First-principles data

rVV10 run on Ga3SeS2 (space group Cm), nanosheet, 2 monolayers finished: energy of cleavage = 0.34 J/m2
r²SCAN+rVV10 run on Ba3Si2B6O16 (space group P-1) finished: enthalpy of formation = -3.02 eV atom⁻¹
r²SCAN with HSE06 band edges run on LiAlSi2O6 (space group C2/c), Al(Si) center finished: 0–0 transition energy for electron capture starting from charge state 0 = 6.03 eV, Franck–Condon relaxation energy on electron trapping by the 0 charge state = 1.41 eV, average phonon energy for electron capture in charge state 0 = 79 meV, lower bound on the HR factor for electron capture at charge 0 = 17.9, classical nonradiative multiphonon (NMP) barrier for electron capture in charge state 0 = 3.77 eV, vertical emission energy for radiative electron capture by the 0 state = 4.62 eV
DFT-r2SCAN run on YZnPO (space group R-3m) finished: √⟨u_c²⟩ of O at 298 K = 0.074 Å, rms thermal displacement of O atoms normal to the c axis at 298 K = 0.080 Å
HSE06 + SOC run on strontium zirconium oxide (Sr4Zr3O10) (space group I4/mmm), CB electrons finished: maximum power factor divided by relaxation time at 600 K with a Seebeck coefficient magnitude of at least 100 μV/K = 14 ×10¹⁰ W/(m K² s), maximum power factor divided by relaxation time at 900 K with a Seebeck coefficient magnitude of at least 100 μV/K = 26 ×10¹⁰ W/(m K² s)
DFT-HSE06 run on lithium tantalum osmium germanide (LiTaOsGe) (space group F-43m) finished: computed lowest direct bandgap = 2.22 eV, computed Eg (with SOC) = 1.13 eV, computed minimum vertical band gap in the presence of SOC = 2.14 eV
DFT-r2SCAN run on D019 WCo3 (space group P63/mmc), (20-21) surface plane finished: WF = 4.91 eV
DFT-r2SCAN run on iridium germanide (IrGe4) (space group P3121), for T = 300 K (remark: metallic, and in good metals electrons carry most of the heat; the lattice part leaves out scattering by electrons, so may be too high) finished: phonon thermal conductivity along the a axis = 4.3 W/(m·K), phonon thermal conductivity along b = 4.3 W/(m·K), lattice thermal conductivity κl in the c direction = 4.9 W/(m·K)
HSE06 + SOC run on delafossite LuAgO2 (space group R-3m), electrons finished: Seebeck coefficient at 600 K and a carrier concentration of 1e+18 cm⁻³ = -517 μV/K, Seebeck coefficient at 600 K and a carrier concentration of 1e+19 cm⁻³ = -321 μV/K, Seebeck coefficient at 600 K and a carrier concentration of 1e+20 cm⁻³ = -143 μV/K, Seebeck coefficient at 600 K and a carrier concentration of 1e+21 cm⁻³ = -41 μV/K
r²SCAN+rVV10 run on C2/c Bi2Se3O10(100) on Cmc21 Y3GaO6(110) finished: work of separation = 0.68 J/m2, minimum distance across the interface d_min = 1.83 Å, interface dipole = 2.03 eV
DFT-r2SCAN run on Heusler Co2TiSn (space group Fm-3m) finished: enthalpy of formation = -0.37 eV atom⁻¹ [experiment: formation enthalpy = -154 kJ/mol (powder, 298 K, high-temperature direct synthesis calorimetry)]
DFT-HSE06 run on quartz (SiO2) (space group P3221), S(O)-C(O) (remark: C_O–S_O(-1) has rearranged away from the named sites) finished: total magnetic moment in charge state -1 = 1 Bohr magnetons
DFT-r2SCAN run on potassium thallium oxide (KTlO) (space group C2/m) finished: mean atomic volume = 23.4 A^3/atom [experiment: volume = 23.41 Å³/atom (diffraction)]
DFT-r2SCAN run on niobium arsenide (Nb5As3) (space group Pnma) finished: Nb 4d contribution to N(EF) in states per eV per Nb atom = 0.74, As 4s contribution to N(EF) in states per eV per As atom = 0.013, As 4p contribution to N(EF) in states per eV per As atom = 0.085
PBEsol+DMFT at 600 K with a fixed double counting run on barium vanadium molybdenum arsenide (Ba2V3MoAs4) (space group P4/nmm), double counting: fixed, bands: pbesol, kelvin: 600 finished: magnetic-ion contribution to the states at the poorer edge of the DMFT gap (0 if there is no gap or a wide band sets it) = 0.00 %
r²SCAN+rVV10 run on C10H10Cl2N2 (space group C2/c) finished: average QTAIM charge of C = 0.20 e, average QTAIM charge of H = 0.23 e, average QTAIM charge of N = -1.36 e, average QTAIM charge of Cl = -0.79 e